Task: estimate the DD-r2SCANH result for fluorite cadmium fluoride (Fm-3m) (-0.75% uniaxial strain along [111]).
Answer: theoretical smallest direct gap 7.988 eV
Measurements on unstrained CdF2 (Fm-3m) find a smallest direct gap of 8.4 eV.

Q: What does MACE-MPA-0 (machine-learned potential) give for Nb$_{2}$FeZn$_{3}$ (R-3m)?
A: The bulk modulus is 141 GPa.

Task: estimate the r2SCAN + spin-orbit coupling result for LiCoPtS$_{4}$ (Imma).
Answer: valence spin splitting 0.00 meV, valence spin splitting coefficient α 0.00 eV Å, conduction spin splitting 0.00 meV and conduction spin splitting coefficient α 0.00 eV Å

Task: estimate the mTASK result for a neutral Zr vacancy (next to 4 Cu and 3 P) in Zr$_{2}$CuP (Amm2) (28-atom cell).
Answer: density of states within about 0.4 eV of the Fermi level 0.524 states/eV per atom

Task: estimate the r2SCAN+rVV10 result for silver cyanate (AgOCN) (P2$_{1}$/m).
Answer: shear modulus 7.7 GPa, Young's modulus 21.0 GPa, Poisson ratio 0.36, density 4.44 g/cm³, hydrostatic bulk modulus 24.4 GPa and universal anisotropy index 2.3
Experiment gives AgOCN (P21/m) a density of 4 g/cm³ (293 K).

Task: estimate the r2SCAN+rVV10 shifted to the HSE06 gap result for BaCaMnTe$_{3}$ (Cmcm).
Answer: theoretical onset above band gap 0.51 eV, onset of direct absorption at 10 per μm 2.84 eV, direct absorption at 589 nm 0.00 per μm and efficiency of an ideal solar cell 0.5 μm thick by direct absorption 11.7 %

Q: What does DD-RSH-CAM give for a Ga antisite on the Sn site in Ga$_{4}$SnS$_{7}$ (Pc) (remark: further charges may be stable)?
A: The transition level above valence band (+1/-1) is 1.91 eV and the transition level below conduction band (+1/-1) is 1.87 eV.

Task: estimate the DFT-r2SCAN result for cubic triniobium tin.
Answer: formation energy -0.2 eV/atom
Experiment gives NbSn0.3333 (alloy, Pm-3n) a formation enthalpy of -21.59 kJ/mol (298 K, Knudsen effusion mass spectrometry at high temperature).

Task: estimate the DFT-r2SCAN result for Hf$_{4}$TiSnC$_{4}$ (P6$_{3}$mc).
Answer: formation energy -1.0 eV/atom

Q: What does r2SCAN + spin-orbit coupling give for BaMg$_{2}$Pb$_{2}$ (P4/nmm) (remark: The undoped crystal's own electrons and holes change the coefficient by 10 μV/K or more up to 10²¹ per cm³ at 300 K, up to 10²¹ at 600 K and up to 10²¹ at 900 K, and the second set's often at heavier doping and lower temperature too. Those values, of which some even have their sign reversed, hang on the overlap, and on giving electrons and holes the same relaxation time. r2SCAN can close a real gap. HSE06 gives these bands no gap)?
A: The undoped Seebeck coefficient (a, 600 K) is -38 μV/K, the undoped Seebeck coefficient (a, 900 K) is -45 μV/K, the undoped Seebeck coefficient (c, 300 K) is 50 μV/K, the undoped Seebeck coefficient (c, 600 K) is 75 μV/K and the undoped Seebeck coefficient (c, 900 K) is 92 μV/K.

Task: estimate the DFT-r2SCAN result for Nb2S5 (C2/c).
Answer: lowest optical phonon at the zone centre (negative if imaginary) 60.26 cm⁻¹

Task: estimate the DFT-r2SCAN result for Sc2RhAu (P4/mmm).
Answer: plasma frequency 6.05 eV, rms Fermi velocity 6.58 ×10⁵ m/s, resistivity times mean free path 9.33 ×10⁻¹⁶ Ω m², lowest plasma frequency 5.69 eV, highest plasma frequency 6.71 eV and resistivity times mean free path along best axis 8.10 ×10⁻¹⁶ Ω m²

Q: What does DFT-r2SCAN give for MgCu$_{2}$Au$_{8}$ (C2/m)?
A: The states at the Fermi level is 0.28 per eV per atom.

Q: What does DFT-r2SCAN give for Sr$_{8}$IrIn$_{2}$ (C2/m)?
A: The bulk modulus is 22 GPa.

Q: What does DFT-r2SCAN give for Ti$_{2}$V$_{3}$C$_{4}$ (C2/m)?
A: The interband ε2 (3 eV) is 16 and the interband ε2 (5 eV) is 12.

Q: What does r2SCAN+rVV10 give for InSb$_{2}$S$_{4}$Cl (C2/m) (at 300 K)?
A: The lattice thermal conductivity is 1.5 W/(m K), the isotopically pure lattice thermal conductivity is 1.5 W/(m K), the lattice thermal conductivity in 100 nm grains is 1.2 W/(m K), the lattice thermal diffusivity is 0.93 mm²/s, the isochoric heat capacity is 1.59 MJ/(m³ K) and the heat capacity weighted anharmonic linewidth percent of frequency is 5.4.

Task: estimate the r2SCAN+rVV10 result for C$_{14}$H$_{11}$CrNO$_{2}$ (P-1).
Answer: distance to the next valence band 0.00 eV

Q: What does r2SCAN+D3(BJ) give for C$_{4}$H$_{3}$F$_{2}$N (Pbca) (at 3 GPa)?
A: The lattice constant a is 5.327 Å, the lattice constant b is 10.61 Å, the lattice constant c is 12.24 Å, the density is 1.979 g/cm³ and the mean distance to the nearest neighbour is 1.167 Å.
As measured, C4H3F2N (Pbca) has a = 5.551, b = 11.017, c = 13.597 Å (120 K, diffraction, on the paper's own axes).

Q: What does revPBE give for MnGa$_{4}$ (Im-3m)?
A: The formation energy is -0.2 eV/atom.

Task: estimate the the Bethe-Salpeter equation for an X-ray absorption spectrum (on r2SCAN's bands) result for laughing gas (N$_{2}$O) (Pnma) (remark: at one of N's 2 sites).
Answer: cross-section at the first peak of the N K edge by the Bethe-Salpeter equation 12.74 Mb

Q: What does BEEF-vdW give for tantalum diboride (TaB$_{2}$) (Pmmn)?
A: The lowest optical phonon at the zone centre (negative if imaginary) is 145.3 cm⁻¹.

Q: What does r2SCAN+rVV10 shifted to the HSE06 gap give for Cs$_{2}$PdSeS (Imm2)?
A: The refractive index at 589 nm (along a) is 3.01, the refractive index at 589 nm (along b) is 2.14 and the refractive index at 589 nm (along c) is 2.50.

Q: What does DFT-r2SCAN give for crystalline Zr3WN4 on amorphous Al2O3 with 4.5 O/nm² between them (remark: a learned potential made the glass)?
A: The work function of the parted electrode is 5.151 eV.

Q: What does DFT-r2SCAN give for Ba$_{8}$PdPt$_{2}$In (P2/m) (remark: metallic, and in good metals electrons carry most of the heat)?
A: The bulk over shear modulus is 2.56, the longitudinal sound speed is 2.50 km/s, the transverse sound speed is 1.27 km/s, the mean sound speed is 1.42 km/s, the Debye temperature is 117 K and the minimum lattice thermal conductivity is 0.21 W/(m K).

Q: What does DFT-r2SCAN give for Sc$_{2}$CoSi$_{2}$ (C2/m)?
A: The mean Bader charge (Sc) is 1.52 e, the mean Bader charge (Co) is -0.84 e and the mean Bader charge (Si) is -1.10 e.

Task: estimate the r2SCAN+rVV10 and r2SCAN result for WMo$_{3}$Se$_{4}$S$_{4}$ (P3m1).
Answer: mean longitudinal polar phonon 38 meV

Q: What does RPA@r2SCAN give for RbRhSe$_{2}$ (R-3m) (remark: doubtful: it includes the strain energy of another functional's geometry)?
A: The formation energy is -0.8 eV/atom.

Q: What does DFT-r2SCAN give for Sr$_{3}$In$_{9}$Ga$_{2}$ (Immm) (remark: metallic, and in good metals electrons carry most of the heat)?
A: The bulk over shear modulus is 2.54, the longitudinal sound speed is 3.18 km/s, the transverse sound speed is 1.62 km/s, the mean sound speed is 1.81 km/s, the Debye temperature is 179 K and the minimum lattice thermal conductivity is 0.40 W/(m K).

Task: estimate the DFT-r2SCAN result for NaCaVO4 (Cmcm) (at 300 K).
Answer: lattice thermal conductivity 2.8 W/(m K), isotopically pure lattice thermal conductivity 2.9 W/(m K), lattice thermal conductivity in 100 nm grains 2.5 W/(m K), lattice thermal diffusivity 1.2 mm²/s, isochoric heat capacity 2.31 MJ/(m³ K) and heat capacity weighted anharmonic linewidth percent of frequency 5.3

Task: estimate the HSE06 + spin-orbit coupling result for the In$_{0.8125}$Ga$_{0.1875}$As$_{0.8125}$P$_{0.1875}$/InP interface, (001) orientation, at the in-plane lattice constant of InP.
Answer: electron barrier from the first layer into the second 0.342 eV, hole barrier from the first layer into the second 0.431 eV, theoretical first layer's gap 0.612 eV and theoretical second layer's gap 1.384 eV

Task: estimate the SevenNet-l3i5 (machine-learned potential) result for LaTlSe2 (R-3m) (on the lattice of SmTlSe2).
Answer: lowest optical phonon at the zone centre (negative if imaginary) 44.02 cm⁻¹

Task: estimate the r2SCAN+rVV10 result for Y$_{4}$CSb$_{2}$ (I4/mmm).
Answer: shear modulus 35.9 GPa, Young's modulus 92.8 GPa, Poisson ratio 0.29, density 5.71 g/cm³, hydrostatic bulk modulus 74.5 GPa and universal anisotropy index 1.2